Calculated properties

r2SCAN+rVV10 gives NbAsTe (space group Immm) an atomic volume of 21.1 Å3/atom.
r2SCAN predicts that disodium tellurite (Na2TeO3) (space group P21/c) has an atomic volume of 14.4 Å3/atom. Experimentally, it has a volume of 14.67 Å³/atom (diffraction).
PBEsol gives ordered InAl0.5Ga0.5Se3 (space group P1) (under 2 GPa) an atomic volume of 25.0 Å3/atom.
r2SCAN predicts that CaCuF4 (space group Cmc21) has an atomic volume of 12.9 Å3/atom. In experiments on CaCuF4 (I4/mcm), the volume is 12.43 Å³/atom (diffraction).
PBEsol gives BaMgPt2Si (space group I-4m2) an atomic volume of 20.5 Å3/atom.
r2SCAN gives Li4BaSrCaSi2N6 (space group P1) an atomic volume of 13.1 Å3/atom.
r2SCAN predicts that Ca2MgPd5Ga2 (space group P4/mbm) has an atomic volume of 17.9 Å3/atom.
vdW-DF predicts that NbRuFeIn (space group F-43m) (-1.5% isotropic strain within the (001) plane) has an atomic volume of 15.9 Å3/atom.
r2SCAN+rVV10 gives Cs3TlPu2Cl9 (space group C2/m) an atomic volume of 36.0 Å3/atom.
r2SCAN+rVV10 gives K2MnUTe4 (space group P2/m) an atomic volume of 33.7 Å3/atom.
r2SCAN gives LaEu2B2N4 (space group Immm) an atomic volume of 13.7 Å3/atom.
r2SCAN predicts that Na3AgCl4 (space group I4/mmm) has an atomic volume of 21.8 Å3/atom.
r2SCAN+rVV10 gives BaSn3Te4 (space group Cmmm) an atomic volume of 34.8 Å3/atom.
r2SCAN predicts that Tl4BiPa3O12 (space group Im-3m) has an atomic volume of 16.3 Å3/atom.
r2SCANh gives Hf3O3N2 (space group Cmcm) an atomic volume of 13.9 Å3/atom.
r2SCAN gives ordered Hf0.25Zr0.5Ti0.25Pt (space group P1) an atomic volume of 18.3 Å3/atom.
r2SCAN predicts that Mo2Mn3Al (space group Cmmm) has an atomic volume of 12.7 Å3/atom.
r2SCAN predicts that Pb3Zn3V2TeO14 (space group P321) has an atomic volume of 14.6 Å3/atom. Measurements on it find a volume of 14.47 Å³/atom (293 K, diffraction).
r2SCAN gives CaTi5Ag (space group P21/m) an atomic volume of 20.1 Å3/atom.
r2SCAN gives ordered SnS0.4Se0.2Te0.4 (space group R-3m) an atomic volume of 28.0 Å3/atom.
r2SCAN predicts that Cs2SO3 (space group P-3m1) has an atomic volume of 23.6 Å3/atom.
HSE06+D3 predicts that CSe2 (space group P42/mnm) (started as P41212) has an atomic volume of 35.4 Å3/atom.
PBEsol gives K2ThSnSe4 (space group P2/m) an atomic volume of 30.4 Å3/atom.
r2SCAN gives LaCoIrGe2 (space group I-4m2) an atomic volume of 18.3 Å3/atom.
r2SCAN+rVV10 predicts that KPb6TcS24 (space group Pm) has an atomic volume of 25.3 Å3/atom.
r2SCAN predicts that ordered Hf0.5Ti0.5O2 (space group P21/c) has an atomic volume of 11.2 Å3/atom.
HSE06 gives KHfTe2 (space group R3m) an atomic volume of 31.0 Å3/atom.
r2SCAN predicts that TaCu2Au3 (space group P4/mmm) has an atomic volume of 15.4 Å3/atom.
r2SCAN predicts that BaCuAs2 (space group Cmcm) has an atomic volume of 22.9 Å3/atom.
r2SCAN+U gives BaLaMnF7 (space group P21/c) an atomic volume of 14.5 Å3/atom.
rigid-ion Morse (force field) predicts that MgZn2O3 (space group P-3m1) has an atomic volume of 9.2 Å3/atom.
r2SCAN gives KLaO2 (space group R-3m) (under 2.5 GPa) an atomic volume of 17.9 Å3/atom. As measured, KLaO2 (R-3m) at ambient pressure has a volume of 18.49 Å³/atom (diffraction).